The electron affinity of Se is 2.02 eV.

Ta's electron affinity is 0.33 eV.

The element Cr has an electron affinity of 0.68 eV.

Ce has an electron affinity of 0.60 eV.

The electron affinity of the Pr atom is 0.11 eV.

The electron affinity of Rb is 0.49 eV.

The element At has an electron affinity of 2.42 eV.

The measured electron affinity of K is 0.50 eV.

What is the electron affinity of Gd? It is 0.21 eV.

The electron affinity of Cs is 0.47 eV.